DFT results

compound & symmetry & case & measured & method & remark & result \\
\hline
orthorhombic Cu$_2$PSe$_3$ & Pnnm, orthorhombic & - & - & r2SCAN+rVV10 & - & mass density 5.23 g cm⁻³; decomposition energy (negative if stable) 14 meV per atom; atomisation energy per atom 3.49 eV per atom \\
alpha-CuNb$_2$O$_6$ & - & T/K = 300 & - & DFT-r2SCAN & - & median group speed of heat-carrying modes in the direction of best heat conduction 2.2 km/s; median relaxation time of heat-carrying phonons along the highest-κ direction 7.2 ps \\
cubic Co$_8$MnS$_8$ & Fm$\bar{3}$m, cubic & - & - & DFT-r2SCAN & - & 3d-projected local density of states at the Fermi level per eV per cobalt atom 0.74; 3d-projected local density of states at the Fermi level per eV per manganese atom 0.46; 3p-projected local density of states at the Fermi level per eV per sulfur atom 0.19 \\
Co2C & Pnnm & - & - & DFT-r2SCAN & - & reflectance at a wavelength of 450 nm 48 %; reflectance at a wavelength of 550 nm 51 %; reflectance at a wavelength of 633 nm 50 %; reflectance at a wavelength of 650 nm 51 % \\
tetragonal NaO$_4$RbTc & I$\bar{4}$, tetragonal & - & - & DFT-r2SCAN & - & energy above the convex hull 88 meV per atom; atomisation energy per atom 4.53 eV per atom; mass density 2.73 g cm⁻³ \\
tetragonal BeLiO$_4$P & I$\bar{4}$, tetragonal & - & - & DFT-r2SCAN & - & energy above the convex hull 23 meV per atom; atomisation energy per atom 5.55 eV per atom; mass density 2.67 g cm⁻³ \\
hexagonal trititanium aluminide (0001) on a titanium disilicide (010) [Fddd] substrate & - & - & - & r2SCAN+rVV10 & - & work of separation 4.07 J m⁻²; shortest film–substrate distance 2.49 Å; work function difference (Ti$_3$Al minus TiSi$_2$) 0.0442 eV \\
hexagonal GaS & - & Br$_\text{S}$ & - & DFT-HSE06 & - & E(+/0) - E$_{VBM}$ 1.76 eV; E$_{CBM}$ - E(+/0) 0.57 eV; E(0/-) - E$_{VBM}$ 2.05 eV; E$_{CBM}$ - E(0/-) 0.28 eV \\
tetragonal BaPt$_2$Zn$_2$ & I4/mmm, tetragonal & - & - & DFT-r2SCAN & - & shear modulus μ 28.1 GPa; elastic modulus (E) 76.3 GPa; transverse contraction ratio 0.36; mass density 10.5 g cm⁻³; K 89.6 GPa; universal anisotropy index A^U 0.56 \\
cubic ErMg (100) on a rhombohedral RbNdO$_2$ (10$\bar{1}$4) substrate & - & - & - & r2SCAN+rVV10 & - & shortest film–substrate distance 2.16 Å; interface dipole (ID) 2.76 eV \\
orthorhombic AlCa$_2$Ga & Cmcm, orthorhombic & - & - & DFT-PBEsol & - & lowest optical-branch frequency at the BZ center (negative for an imaginary mode) 96.92 cm-1; electron-phonon interaction constant lambda 0.473; mean free path of electrons at 300 K 5.183 nm \\
KMnF2Cl2 & P4/mmm & - & - & r2SCAN-L & - & atomic volume 20.0 Å³/atom \\
monoclinic Al$_5$As$_2$NPSb & Cm, monoclinic & - & - & LAK & doubtful: it includes the strain energy of another functional's geometry & formation energy per atom -0.50 eV per atom \\
orthorhombic BaIn$_2$Ir & Cmcm, orthorhombic & - & - & DFT-r2SCAN & - & percent a-axis strain at 1% volumetric strain 0.14; Δb/b (%) per 1% ΔV/V 0.72; percent c-axis strain at 1% volumetric strain 0.14 \\
triclinic Ca$_5$Mo$_2$N$_7$ & P$\bar{1}$, triclinic & - & - & DFT-r2SCAN & - & shear modulus μ 41.8 GPa; elastic modulus (E) 108 GPa; transverse contraction ratio 0.29; mass density 3.71 g cm⁻³; K 82.4 GPa; universal anisotropy index A^U 0.49 \\
orthorhombic In$_2$La$_8$Pd & Immm, orthorhombic & - & - & DFT-r2SCAN & - & theoretical E$_{gap}$ 0.00 eV \\
ZrSe2S & P21/m & at 600 K & - & r2SCAN+rVV10 & - & 50% thermal conductivity accumulation frequency 64 cm-1; 90% thermal conductivity accumulation frequency 172 cm-1 \\
monoclinic Al$_3$Cu$_7$ & C2/m, monoclinic & (110) surface plane, d$_{slab}$ = 10.7 Å & - & DFT-PBEsol & - & surface energy 1.84 J m⁻² \\
triclinic Bi$_2$O$_{21}$S$_6$ & P$\bar{1}$, triclinic & electrons as charge carriers & - & HSE06 + SOC & The electrons are so heavy that they may hop rather than move in bands, which the calculation assumes & maximum PF/τ at 300 K 3.5 ×10¹⁰ W/(m K² s); maximum PF/τ at 600 K 2.9 ×10¹⁰ W/(m K² s); maximum PF/τ at 900 K 2.4 ×10¹⁰ W/(m K² s) \\
cubic AuCs & Pm$\bar{3}$m, cubic & under 8 GPa & AuCs (Pm-3m) at ambient pressure: volume = 38.60 Å³/atom (293 K, diffraction) & rev-vdW-DF2 & - & atomic volume 29.8 Å³/atom \\
tetragonal Bi$_2$CuO$_4$ & I4cm, tetragonal & - & - & r2SCAN and HSE06 & - & highest longitudinal piezoelectric constant e 0.73 C/m²; highest longitudinal piezoelectric charge constant d 13.3 pC/N; max. shear d coefficient 26.8 pC/N; hydrostatic d coefficient magnitude 14.6 pC/N; max. longitudinal piezo voltage constant g 111 mV m/N; square of the maximum thickness-mode electromechanical coupling factor 6.9 % \\
rhombohedral GaIn$_3$O$_6$ & R$\bar{3}$, rhombohedral & gallium–indium anti-site defect pair, charge: 0 & - & DFT-r2SCAN & - & total energy change on exchanging the positions of two nearby atoms 0.68 eV \\
cubic CaCu$_4$Pd & F$\bar{4}$3m, cubic & - & - & DFT-r2SCAN & - & electron occupation of the 4d subshell per palladium atom 9.6; occupied Pd 4d band center relative to the Fermi level -2.51 eV; electron occupation of the 3d subshell per copper atom 9.8; occupied Cu 3d band center relative to the Fermi level -3.02 eV \\
quadruple perovskite CaCu$_3$Mn$_4$O$_{12}$ & Im$\bar{3}$, cubic & - & - & r2SCAN+U & - & shear modulus μ 132 GPa; elastic modulus (E) 330 GPa; transverse contraction ratio 0.25; mass density 5.72 g cm⁻³; K 220 GPa; universal anisotropy index A^U 0.11 \\